Simulation summary

ordered W2O3I2.5Br1.5 (No. 1) | DFT-LDA (remark: doubtful: it includes the strain energy of another functional's geometry) | enthalpy of formation -1.6 eV/atom
AgSO3F (P21), self-trapped electron | DFT (r2SCAN) | stabilisation energy of the self-trapped state 0.28 eV | trap level below the conduction band edge 1.79 eV | distortion energy E_dist 1.51 eV
LaScGe (I4/mmm), (103) surface, ending in Sc over Ge and, on the other side, ending in Ge over La | DFT (r2SCAN) | averaged surface energy E_surf 1.23 J/m^2 | half the trace of the mean surface stress tensor (tensile positive) 0.7 N/m
MgGeP2 (P-4m2) | DFT (r2SCAN) (remark: signs depend on the cell's orientation) | e15 component of the piezoelectric stress tensor -0.08 C/m² | e31 component of the piezoelectric stress tensor -0.11 C/m²
C6H6CuIN2O (No. 14) | r²SCAN+rVV10 | single-crystal elastic constant C44 5.8 GPa | single-crystal elastic constant C55 11.1 GPa | single-crystal elastic constant C66 5.8 GPa | single-crystal elastic constant C15 6.1 GPa | single-crystal elastic constant C25 1.0 GPa | single-crystal elastic constant C35 8.1 GPa
FeO4Sr2 (No. 139), neutral Sr monovacancy, Sr-rich conditions | r²SCAN+U | unrelaxed formation energy E_f 9.00 eV | ΔM_tot -2 Bohr magnetons
Cs3Bi3Te2SSe3 (Cm) | hybrid DFT (HSE06) | theoretical minimum direct energy gap 1.650 eV
Ca6O8Zr (No. 225) | DFT (r2SCAN) | electron Fröhlich parameter αe 2.64 | polaron binding energy E_pol (electron) 195 meV | polaronic electron mass 1.4 m_e | Fröhlich coupling constant α for holes 5.84 | average LO phonon energy 71 meV
orthorhombic silicon diphosphide (No. 55) | r²SCAN + spin-orbit coupling | Seebeck coefficient S of the undoped material at 900 K -504 μV/K
AgAlHg2Te4 (No. 121) | r²SCAN+rVV10 | enthalpy of formation -0.3 eV/atom
PrHg(110) on Cu3NbSe4(110) | r²SCAN+rVV10 | d_min (film–substrate) 2.60 angstrom | interface dipole potential step ΔV -0.446 eV
AuCsHgS2 (No. 67) | MACE-MPA-0 (machine-learned potential) | cell volume per atom 32 Å3/atom
cubic Ca2Sn (Fm-3m) | DFT (r2SCAN) (remark: without LO-TO splitting) | highest phonon wavenumber at q = 0 (without LO–TO splitting) 177 cm⁻¹
CSeY2 (No. 166) | DFT (r2SCAN) (remark: without LO-TO splitting) | highest phonon wavenumber at q = 0 (without LO–TO splitting) 449 cm⁻¹
In6P5Sb (C222) | vdW-DF2 (remark: doubtful: the gap is so narrow that the bands may be crossed or inverted) | theoretical minimum direct energy gap 0.032 eV; vs measured: In6P5Sb (alloy, F-43m): band gap = 1.03 eV (film, 10 K, fit to optical absorption spectrum)
AlB2-type magnesium diboride, (10-12) surface plane | r²SCAN+rVV10 | surface energy 2.3 J/m^2
CsO6TaW (No. 74) | r²SCAN shifted to the HSE06 gap | direct-transition absorption onset at α = 1 × 10⁴ cm⁻¹ 4.42 eV | theoretical onset–gap separation (E_onset − E_gap) 0.20 eV | direct-transition absorption onset at α = 10 × 10⁴ cm⁻¹ 4.72 eV | absorption coefficient at 589 nm from direct transitions 0.00 per μm | theoretical maximum power conversion efficiency of a 0.5 μm thick solar cell from direct absorption 0.0 %
RbTiBr3 (P63/mmc) | M06-SX | net magnetic moment μ 0.2 μ_B/atom
CaGa4Mg2 (No. 15) | DFT (r2SCAN) | partial DOS of Ca 3d states at EF per eV and Ca atom 0.24 | partial DOS of Ga 4s states at EF per eV and Ga atom 0.062 | partial DOS of Ga 4p states at EF per eV and Ga atom 0.38
GaCl (gallium(I) chloride) (No. 12), +3.6% [100]/[010] shear strain | rVV10 (remark: doubtful: it relaxed to a cell whose proportions differ from the given one's by over 8%) | lowest optical phonon frequency at Γ (imaginary shown as negative) 50.60 cm⁻¹
Ca5PoSe4 (No. 87) | r²SCAN+rVV10 | cell volume per atom 27 Å3/atom
BaPd2Al (P63/mmc) | DFT (r2SCAN) | absorptive part of the interband relative permittivity at 3 eV 7.6 | absorptive part of the interband relative permittivity at 5 eV 3.6
Ba2Ir3Al9 (Cmcm) | DFT (r2SCAN) | real part of the dielectric function at 633 nm 10 | dielectric loss factor ε″ at 633 nm wavelength 18
ordered PaSn2.5Ge0.5 (No. 123) | DFT (r2SCAN) (remark: the magnetic order is undecided) | largest atom-resolved magnetic moment 0.45 Bohr magnetons | saturation magnetic polarisation Js 0.00 T | spin polarization ratio at the Fermi energy (absolute value) 0.00 % | energy by which FM order is favored over the best competing order -3 meV per magnetic atom
B7FMg3O13 boracite, at T = 300 K | DFT (r2SCAN) | median mean free path Λ of thermal energy carriers 98 nm | median vg (heat carriers) 5.4 km/s | median relaxation time τ of the heat carriers 16 ps
Ge2O6Ti (No. 15), n-type carriers | r²SCAN + spin-orbit coupling | Seebeck coefficient (1e+18 cm⁻³ doping, 600 K) -782 μV/K | Seebeck coefficient (1e+19 cm⁻³ doping, 600 K) -584 μV/K | Seebeck coefficient (1e+20 cm⁻³ doping, 600 K) -387 μV/K | Seebeck coefficient (1e+21 cm⁻³ doping, 600 K) -201 μV/K
AuGeMn2 (No. 123) | PET-OMat-S (machine-learned potential) | lowest optical phonon frequency at Γ (imaginary shown as negative) 89.16 cm⁻¹
wurtzite GaN (P63mc), B on Ga's site next to F on N's site | hybrid DFT (HSE06) | (0/2+) level relative to the valence band maximum 2.70 eV | (0/2+) level's depth below the conduction band minimum 0.50 eV
C12H16Br2N4NiO4 (No. 14) | r²SCAN+rVV10 | opposite-spin valence band edge below the VBM 0.42 eV | conduction band edge splitting ΔEc between spin channels 0.01 eV
Ag2BaS4Sn (No. 23) | DFT (r2SCAN) (remark: signs depend on the cell's orientation) | ionic contribution to the electro-optic coefficient r41 4.13 pm/V | ionic contribution to the electro-optic coefficient r52 3.34 pm/V | ionic contribution to the electro-optic coefficient r63 1.71 pm/V
Mn3Rb2S4 (No. 72) | r²SCAN+rVV10 | hydrostatic pressure coefficient of the energy gap -58.4 meV/GPa | theoretical bandgap volume deformation potential αV 1.88 eV | theoretical direct band gap deformation potential ∂Eg,dir/∂ln V 2.15 eV | logarithmic derivative of the magnetic moment with respect to volume 0.21 | bulk modulus 32.2 GPa
Nb8W2Mo (C2/m) | DFT (r2SCAN) | single-crystal elastic constant C44 45.5 GPa | single-crystal elastic constant C55 72.6 GPa | single-crystal elastic constant C66 51.5 GPa | single-crystal elastic constant C15 6.1 GPa | single-crystal elastic constant C25 -21.0 GPa | single-crystal elastic constant C35 11.3 GPa